DFT results

[GGA-PBEsol] ScAuO2 (P63/mmc): lowest zone-center optical phonon frequency (negative if imaginary) = 46.11 cm-1, orientation-averaged phonon thermal conductivity at room temperature = 11.01 W/mK, basal-plane (⊥ c) lattice thermal conductivity at room temperature = 9.714 W/mK, κL along the c axis at room temperature = 13.60 W/mK, average lattice thermal conductivity of the isotopically pure crystal at room temperature = 11.02 W/mK
[HSEsol] B3 BeTe, +3.6% (110) biaxial strain, out-of-plane dimension fixed: calculated bandgap = 2.51 eV [experiment: unstrained BeTe (F-43m): band gap = 2.8 eV]
[GGA-PBE] Al₈C₃N₄ (No. 166): volumetric mass density = 3.04 g/cm³, ΔE vs. competing phases = 102 meV per atom, atomization energy per atom = 5.48 eV per atom, density of states at the Fermi level = 0.10 per eV per atom [experiment: density = 3.05 g/cm³]
[HSE] GaSnSbO6 (P312): calculated direct band gap = 3.07 eV, volumetric mass density = 6.83 g/cm³, ΔE vs. competing phases = 54 meV per atom
[r2SCAN+rVV10] Cu₂Cl₃ (No. 44): volumetric mass density = 3.68 g/cm³, ΔE vs. competing phases = 29 meV per atom, atomization energy per atom = 3.16 eV per atom, density of states at the Fermi level = 0.78 per eV per atom
[r²SCAN] CaBe₂N₂ (No. 140): average volume per atom = 10.5 Å³ per atom [experiment: volume = 10.64 Å³/atom (diffraction)]
[r2SCAN+U] LiFeCr₂O₈ (No. 12): largest atomic magnetic moment = 3.99 μ_B, magnetisation μ0M = 0.00 T, energy advantage of parallel spin alignment over the best alternative arrangement = -7.7 meV per magnetic atom
[r2SCAN+rVV10, averaged at 300 K] In₂SeS (No. 160): average effective mass of holes = 0.36 mₑ
[r²SCAN] Y₂CI (No. 194): K0 = 72 GPa
[MACE-MPA-0 (machine-learned potential)] Ag₂CuSn (No. 6): lowest zone-center optical phonon frequency (negative if imaginary) = 42.16 cm-1
[r2SCAN+rVV10] K₂PtH₆ (No. 225): pressure coefficient of the mean refractive index = 21.40 10⁻³ per GPa, stress-optical constant C_max = 7.53 per TPa, max. AOFM for longitudinal acoustic waves = 10.46 10⁻¹⁵ s³/kg, max. Brillouin FOM (n⁷p²/ρv) = 114 10⁻⁹ m² s/kg
[BLYP] Sr₂BN₂I (No. 166): average volume per atom = 24.8 Å³ per atom [experiment: Sr2BN2I (P21/m): volume = 23.97 Å³/atom (diffraction)]